{"compound": "F8HgSr2", "space_group": "Immm, No. 71", "method": "r2SCAN meta-GGA", "E_above_hull [meV atom⁻¹]": 41, "cohesive energy [eV per atom]": 3.76, "total density of states (TDOS) at EF [per eV per atom]": 0.55, "band value of the electronic specific heat coefficient [mJ/(mol K²)]": 14.3, "crystal density [g cm⁻³]": 5.99, "DFT+SOC formation energy [eV per atom]": -2.768}
{"compound": "YNi4In6", "space_group": "I-42m", "method": "r2SCAN meta-GGA", "E_above_hull [meV atom⁻¹]": 0.0, "cohesive energy [eV per atom]": 3.72, "total density of states (TDOS) at EF [per eV per atom]": 0.28, "band value of the electronic specific heat coefficient [mJ/(mol K²)]": 7.3, "crystal density [g cm⁻³]": 8.04}
{"compound": "LaOs4Sb12", "space_group": "Im-3", "method": "r2SCAN meta-GGA", "E_above_hull [meV atom⁻¹]": 0.0, "cohesive energy [eV per atom]": 4.20, "total density of states (TDOS) at EF [per eV per atom]": 0.58, "band value of the electronic specific heat coefficient [mJ/(mol K²)]": 23.1, "crystal density [g cm⁻³]": 9.54, "DFT+SOC formation energy [eV per atom]": -0.253, "experiment": "Sommerfeld coefficient = 36 mJ/(mol K²) (roughly, from the heat capacity)"}
{"compound": "Ac2CFe2Ge2", "space_group": "C2/m, No. 12", "method": "r2SCAN meta-GGA", "E_above_hull [meV atom⁻¹]": 34, "cohesive energy [eV per atom]": 4.98, "total density of states (TDOS) at EF [per eV per atom]": 0.12, "band value of the electronic specific heat coefficient [mJ/(mol K²)]": 1.96, "crystal density [g cm⁻³]": 8.23, "DFT+SOC formation energy [eV per atom]": -0.445}
{"compound": "La4AsSe3", "space_group": "I4/mmm", "method": "r2SCAN+rVV10", "E_above_hull [meV atom⁻¹]": 2, "cohesive energy [eV per atom]": 5.71, "total density of states (TDOS) at EF [per eV per atom]": 0.50, "band value of the electronic specific heat coefficient [mJ/(mol K²)]": 9.52, "crystal density [g cm⁻³]": 6.34}
{"compound": "Si6VW2", "space_group": "C222, No. 21", "method": "r2SCAN meta-GGA", "E_above_hull [meV atom⁻¹]": 32, "cohesive energy [eV per atom]": 5.73, "total density of states (TDOS) at EF [per eV per atom]": 0.24, "band value of the electronic specific heat coefficient [mJ/(mol K²)]": 5.13, "crystal density [g cm⁻³]": 8.28, "DFT+SOC formation energy [eV per atom]": -0.315}
{"compound": "GaGe2PdSr", "space_group": "I-4m2, No. 119", "method": "r2SCAN meta-GGA", "E_above_hull [meV atom⁻¹]": 33, "cohesive energy [eV per atom]": 3.87, "total density of states (TDOS) at EF [per eV per atom]": 0.27, "band value of the electronic specific heat coefficient [mJ/(mol K²)]": 3.15, "crystal density [g cm⁻³]": 6.74}
{"compound": "VPdAu", "space_group": "C2/c", "method": "r2SCAN meta-GGA", "E_above_hull [meV atom⁻¹]": 0.0, "cohesive energy [eV per atom]": 4.32, "total density of states (TDOS) at EF [per eV per atom]": 0.33, "band value of the electronic specific heat coefficient [mJ/(mol K²)]": 2.31, "crystal density [g cm⁻³]": 12.71, "DFT+SOC formation energy [eV per atom]": -0.275}
{"compound": "AgBaLa2", "space_group": "P4mm, No. 99", "method": "r2SCAN meta-GGA", "E_above_hull [meV atom⁻¹]": 52, "cohesive energy [eV per atom]": 3.28, "total density of states (TDOS) at EF [per eV per atom]": 0.86, "band value of the electronic specific heat coefficient [mJ/(mol K²)]": 8.08, "crystal density [g cm⁻³]": 5.74}
{"compound": "Ag12Ca5Zn2", "space_group": "C2/m, No. 12", "method": "r2SCAN meta-GGA", "E_above_hull [meV atom⁻¹]": 79, "cohesive energy [eV per atom]": 2.69, "total density of states (TDOS) at EF [per eV per atom]": 0.38, "band value of the electronic specific heat coefficient [mJ/(mol K²)]": 17.1, "crystal density [g cm⁻³]": 6.67}
{"compound": "ZrNi5P2", "space_group": "Immm", "method": "r2SCAN meta-GGA", "E_above_hull [meV atom⁻¹]": 58, "cohesive energy [eV per atom]": 5.15, "total density of states (TDOS) at EF [per eV per atom]": 0.75, "band value of the electronic specific heat coefficient [mJ/(mol K²)]": 14.16, "crystal density [g cm⁻³]": 7.63}
{"compound": "CaLa2Ni6Pt3", "space_group": "R-3m, No. 166", "method": "r2SCAN meta-GGA", "E_above_hull [meV atom⁻¹]": 120, "cohesive energy [eV per atom]": 5.06, "total density of states (TDOS) at EF [per eV per atom]": 0.53, "band value of the electronic specific heat coefficient [mJ/(mol K²)]": 14.9, "crystal density [g cm⁻³]": 10.7, "DFT+SOC formation energy [eV per atom]": -0.480}
{"compound": "SrCa2Ag9", "space_group": "R-3m", "method": "r2SCAN meta-GGA", "E_above_hull [meV atom⁻¹]": 6, "cohesive energy [eV per atom]": 2.88, "total density of states (TDOS) at EF [per eV per atom]": 0.32, "band value of the electronic specific heat coefficient [mJ/(mol K²)]": 8.9, "crystal density [g cm⁻³]": 7.25}
{"compound": "CuPd4Ta", "space_group": "C2/m, No. 12", "method": "r2SCAN meta-GGA", "E_above_hull [meV atom⁻¹]": 26, "cohesive energy [eV per atom]": 5.05, "total density of states (TDOS) at EF [per eV per atom]": 0.41, "band value of the electronic specific heat coefficient [mJ/(mol K²)]": 5.82, "crystal density [g cm⁻³]": 12.6, "DFT+SOC formation energy [eV per atom]": -0.345}
{"compound": "SrZn4", "space_group": "I4/mmm", "method": "r2SCAN meta-GGA", "E_above_hull [meV atom⁻¹]": 18, "cohesive energy [eV per atom]": 1.78, "total density of states (TDOS) at EF [per eV per atom]": 0.48, "band value of the electronic specific heat coefficient [mJ/(mol K²)]": 5.65, "crystal density [g cm⁻³]": 5.79}
{"compound": "Nb2PdCu", "space_group": "P4/mmm", "method": "r2SCAN meta-GGA", "E_above_hull [meV atom⁻¹]": 69, "cohesive energy [eV per atom]": 5.33, "total density of states (TDOS) at EF [per eV per atom]": 0.65, "band value of the electronic specific heat coefficient [mJ/(mol K²)]": 6.08, "crystal density [g cm⁻³]": 9.55}
{"compound": "IrTe5", "space_group": "C2/m, No. 12", "method": "r2SCAN+rVV10", "E_above_hull [meV atom⁻¹]": 65, "cohesive energy [eV per atom]": 3.48, "total density of states (TDOS) at EF [per eV per atom]": 0.49, "band value of the electronic specific heat coefficient [mJ/(mol K²)]": 6.90, "crystal density [g cm⁻³]": 8.15, "DFT+SOC formation energy [eV per atom]": -0.117}
{"compound": "Hf6N3Zn", "space_group": "P21/m, No. 11", "method": "r2SCAN meta-GGA", "E_above_hull [meV atom⁻¹]": 93, "cohesive energy [eV per atom]": 6.60, "total density of states (TDOS) at EF [per eV per atom]": 0.44, "band value of the electronic specific heat coefficient [mJ/(mol K²)]": 10.4, "crystal density [g cm⁻³]": 12.84, "DFT+SOC formation energy [eV per atom]": -1.202}
{"compound": "CuAl", "space_group": "Cm", "method": "r2SCAN meta-GGA", "E_above_hull [meV atom⁻¹]": 67, "cohesive energy [eV per atom]": 3.91, "total density of states (TDOS) at EF [per eV per atom]": 0.19, "band value of the electronic specific heat coefficient [mJ/(mol K²)]": 0.92, "crystal density [g cm⁻³]": 5.73, "experiment": "CuAl (η, C2/m): density = 5.31 g/cm³"}
{"compound": "CoSiTa", "space_group": "P21/m, No. 11", "method": "r2SCAN meta-GGA", "E_above_hull [meV atom⁻¹]": 43, "cohesive energy [eV per atom]": 6.42, "total density of states (TDOS) at EF [per eV per atom]": 0.33, "band value of the electronic specific heat coefficient [mJ/(mol K²)]": 2.31, "crystal density [g cm⁻³]": 11.34, "DFT+SOC formation energy [eV per atom]": -0.634}
{"compound": "AuO2Y2", "space_group": "I4/mmm, No. 139", "method": "r2SCAN meta-GGA", "E_above_hull [meV atom⁻¹]": 49, "cohesive energy [eV per atom]": 6.31, "total density of states (TDOS) at EF [per eV per atom]": 0.17, "band value of the electronic specific heat coefficient [mJ/(mol K²)]": 2.05, "crystal density [g cm⁻³]": 7.60, "DFT+SOC formation energy [eV per atom]": -2.837}
{"compound": "Co2FeZr2", "space_group": "Immm, No. 71", "method": "r2SCAN meta-GGA", "E_above_hull [meV atom⁻¹]": 85, "cohesive energy [eV per atom]": 5.30, "total density of states (TDOS) at EF [per eV per atom]": 0.82, "band value of the electronic specific heat coefficient [mJ/(mol K²)]": 9.70, "crystal density [g cm⁻³]": 7.58}
{"compound": "Au4InGeSb2", "space_group": "Fmmm", "method": "r2SCAN meta-GGA", "E_above_hull [meV atom⁻¹]": 91, "cohesive energy [eV per atom]": 3.14, "total density of states (TDOS) at EF [per eV per atom]": 0.48, "band value of the electronic specific heat coefficient [mJ/(mol K²)]": 9.04, "crystal density [g cm⁻³]": 11.37, "DFT+SOC formation energy [eV per atom]": -0.009}
{"compound": "BaIn2Sr2", "space_group": "P4/mbm, No. 127", "method": "r2SCAN meta-GGA", "E_above_hull [meV atom⁻¹]": 57, "cohesive energy [eV per atom]": 2.52, "total density of states (TDOS) at EF [per eV per atom]": 0.58, "band value of the electronic specific heat coefficient [mJ/(mol K²)]": 6.85, "crystal density [g cm⁻³]": 4.83}
{"compound": "AlPt6Ti", "space_group": "P4/mmm, No. 123", "method": "r2SCAN meta-GGA", "E_above_hull [meV atom⁻¹]": 0.0, "cohesive energy [eV per atom]": 6.14, "total density of states (TDOS) at EF [per eV per atom]": 0.50, "band value of the electronic specific heat coefficient [mJ/(mol K²)]": 9.44, "crystal density [g cm⁻³]": 17.37, "DFT+SOC formation energy [eV per atom]": -0.825}
{"compound": "Pt2AuAl", "space_group": "P4/mmm", "method": "r2SCAN meta-GGA", "E_above_hull [meV atom⁻¹]": 22, "cohesive energy [eV per atom]": 5.25, "total density of states (TDOS) at EF [per eV per atom]": 0.24, "band value of the electronic specific heat coefficient [mJ/(mol K²)]": 2.24, "crystal density [g cm⁻³]": 16.66, "DFT+SOC formation energy [eV per atom]": -0.625}
{"compound": "Ag3La4", "space_group": "I4/mmm, No. 139", "method": "r2SCAN meta-GGA", "E_above_hull [meV atom⁻¹]": 62, "cohesive energy [eV per atom]": 3.65, "total density of states (TDOS) at EF [per eV per atom]": 0.80, "band value of the electronic specific heat coefficient [mJ/(mol K²)]": 13.23, "crystal density [g cm⁻³]": 7.03}
{"compound": "Al3Sc12Y", "space_group": "P4/mmm, No. 123", "method": "r2SCAN meta-GGA", "E_above_hull [meV atom⁻¹]": 70, "cohesive energy [eV per atom]": 4.10, "total density of states (TDOS) at EF [per eV per atom]": 0.89, "band value of the electronic specific heat coefficient [mJ/(mol K²)]": 33.6, "crystal density [g cm⁻³]": 3.18}
{"compound": "BaIn3Ir2", "space_group": "Cmcm, No. 63", "method": "r2SCAN meta-GGA", "E_above_hull [meV atom⁻¹]": 5, "cohesive energy [eV per atom]": 4.32, "total density of states (TDOS) at EF [per eV per atom]": 0.45, "band value of the electronic specific heat coefficient [mJ/(mol K²)]": 6.42, "crystal density [g cm⁻³]": 10.17, "DFT+SOC formation energy [eV per atom]": -0.399}
{"compound": "Ag2CrF6", "space_group": "P42/mnm, No. 136", "method": "r2SCAN+U", "E_above_hull [meV atom⁻¹]": 17, "total density of states (TDOS) at EF [per eV per atom]": 0.53, "band value of the electronic specific heat coefficient [mJ/(mol K²)]": 11.16, "crystal density [g cm⁻³]": 5.01}
{"compound": "AgCa2Ga2", "space_group": "P4/mbm, No. 127", "method": "r2SCAN meta-GGA", "E_above_hull [meV atom⁻¹]": 94, "cohesive energy [eV per atom]": 2.94, "total density of states (TDOS) at EF [per eV per atom]": 0.43, "band value of the electronic specific heat coefficient [mJ/(mol K²)]": 5.05, "crystal density [g cm⁻³]": 4.64}
{"compound": "CrPd6Te", "space_group": "P4/mmm", "method": "r2SCAN meta-GGA", "E_above_hull [meV atom⁻¹]": 52, "cohesive energy [eV per atom]": 3.96, "total density of states (TDOS) at EF [per eV per atom]": 0.98, "band value of the electronic specific heat coefficient [mJ/(mol K²)]": 18.56, "crystal density [g cm⁻³]": 10.81, "DFT+SOC formation energy [eV per atom]": -0.161}